Simulation summary

Compound  Space group  System  Theory  Result  experiment
Cu3Au4Ni  Pmmm, No. 47  -  r2SCAN  lattice constant a 3.569 Å; lattice constant b 4.018 Å; lattice constant c 8.014 Å  -
Pt2AgSe3  P-3m1  -  r2SCAN  lattice constant a 7.424 Å; lattice constant c 5.247 Å  -
C15 Al2Sc  Fd-3m, No. 227  -  optB86b-vdW  lattice constant a 7.553 Å  a = 7.58 Å (powder XRD)
Mo2TaSe6  Cm, No. 8  -1.6% (001) biaxial strain  r²SCAN+D3(BJ)  lattice constant a 17.20 Å; lattice constant b 3.311 Å; lattice constant c 6.705 Å; density 7.684 g/cm³; mean distance to the nearest neighbour 2.527 Å; shortest distance from Se to its first shell of neighbours 2.506 Å  -
Te3Se4  C2/m, No. 12  -  r²SCAN+D3(BJ)  lattice constant a 12.74 Å; lattice constant b 3.868 Å; lattice constant c 9.315 Å; density 5.533 g/cm³; mean distance to the nearest neighbour 2.706 Å; β of the conventional cell 114.0 °  -
rock-salt NaCl  Fm-3m  -  r²SCAN0  lattice constant a 5.597 Å  a = 5.63 Å (X-ray diffraction)
Ga3In4P3As4  R3m, No. 160  -  r2SCAN  lattice constant a 4.123 Å; lattice constant c 70.96 Å; density 5.061 g/cm³; mean distance to the nearest neighbour 2.481 Å  -
ZnInGaSe3Te  P1  +1.2% uniaxial strain along [100]  HSE06  lattice constant a 5.959 Å; lattice constant b 5.866 Å; lattice constant c 6.889 Å; density 5.201 g/cm³; mean distance to the nearest neighbour 2.489 Å; shortest distance from Se to its first shell of neighbours 2.425 Å  -
LaCuGe  P-6m2  +0.75% biaxial strain in the (0001) plane  r2SCAN  lattice constant a 4.271 Å; lattice constant c 4.232 Å; density 6.834 g/cm³; mean distance to the nearest neighbour 2.727 Å; shortest distance from La to its first shell of neighbours 3.249 Å; longest distance from La to its first shell of neighbours 3.249 Å  -
CSi5  C222, No. 21  +3% (010) biaxial strain  r2SCAN  lattice constant a 5.212 Å; lattice constant b 14.81 Å; lattice constant c 5.270 Å; density 2.490 g/cm³; mean distance to the nearest neighbour 2.130 Å; shortest distance from Si to its first shell of neighbours 2.023 Å  -
Pd2B  Pnnm, No. 58  +0.75% (001) biaxial strain  r2SCAN  lattice constant a 4.755 Å; lattice constant b 5.171 Å; lattice constant c 3.129 Å; density 9.654 g/cm³; mean distance to the nearest neighbour 2.110 Å; shortest distance from Pd to its first shell of neighbours 2.110 Å  Pd2B (Pnnm): a = 4.692, b = 5.127, c = 3.11 Å (diffraction, on the paper's own axes); unstrained Pd2B (orthorhombic, Pnnm): density = 9.93 g/cm³ (theoretical density)
Ir3Mg2Sb  P-3m1, No. 164  -  r2SCAN  lattice constant a 4.434 Å; lattice constant c 5.416 Å; density 13.45 g/cm³; mean distance to the nearest neighbour 2.676 Å; shortest distance between two atoms 2.667 Å  -
GaV3C2  P63/mmc, No. 194  -  r2SCAN  lattice constant a 2.919 Å; lattice constant c 17.60 Å; density 6.306 g/cm³; mean distance to the nearest neighbour 2.125 Å  -
Ca4PBr5  C2/m  -  PBEsol  lattice constant a 18.03 Å; lattice constant b 4.157 Å; lattice constant c 8.191 Å; density 3.304 g/cm³; mean distance to the nearest neighbour 2.864 Å; β of the conventional cell 104.7 °  -
Fe3Sc  R-3m, No. 166  -  PBEsol  lattice constant a 4.783 Å; lattice constant c 23.44 Å  -
Nb9Ta  P4/mmm, No. 123  -  r2SCAN  lattice constant a 3.305 Å; lattice constant c 16.47 Å; density 9.385 g/cm³; mean distance to the nearest neighbour 2.857 Å; shortest distance between two atoms 2.852 Å  -
Sn5Cu2AgAu4  P3m1, No. 156  Au-site Pt (Pt_Au) (site 2 of 4), substitution level 1/12  r2SCAN  lattice constant a 4.231 Å; lattice constant c 16.16 Å; mean distance from the doped site to its 8 nearest neighbours 2.788 Å; change in volume per atom -0.755 %  -
In2Al3AgSe8  P-4, No. 81  -  HSE06  lattice constant a 5.651 Å; lattice constant c 11.79 Å; density 4.632 g/cm³; mean distance to the nearest neighbour 2.428 Å  -
molybdenum(IV) bromide  C2/m, No. 12  Br-site Cl (Cl_Br) (site 1 of 3), substitution level 1/24  r²SCAN+rVV10  lattice constant a 12.17 Å; lattice constant b 6.911 Å; lattice constant c 8.602 Å; mean distance from the doped site to its 2 nearest neighbours 2.372 Å; change in volume per atom -0.564 %  -
CdAs2  I4122  -2.4% uniaxial strain along [110]  r2SCAN  lattice constant a 7.954 Å; lattice constant c 4.757 Å; density 5.791 g/cm³; mean distance to the nearest neighbour 2.531 Å; shortest distance from Cd to its first shell of neighbours 2.705 Å; longest distance from Cd to its first shell of neighbours 2.723 Å  unstrained CdAs2 (tetragonal, I4122): a = 7.954, c = 4.678 Å (300 K), density = 5.8 g/cm³
Hf4CN  I41md, No. 109  -  r2SCAN  lattice constant a 7.587 Å; lattice constant c 6.595 Å; density 12.95 g/cm³; mean distance to the nearest neighbour 2.243 Å  -
Pb7S3SeTe3  R3m  -  r2SCAN  lattice constant a 4.415 Å; lattice constant c 75.56 Å; density 7.846 g/cm³; mean distance to the nearest neighbour 3.099 Å  -
B11 AuTi  P4/nmm, No. 129  Au-site Zr (Zr_Au), x_Zr = 25%  r2SCAN  lattice constant a 3.264 Å; lattice constant c 6.567 Å; mean distance from the doped site to its 14 nearest neighbours 3.058 Å; change in volume per atom 3.937 %  -
GaZr2  I4/mcm, No. 140  -  PBEsol  lattice constant a 6.631 Å; lattice constant c 5.381 Å  a = 6.712, c = 5.443 Å (CuAl2 type)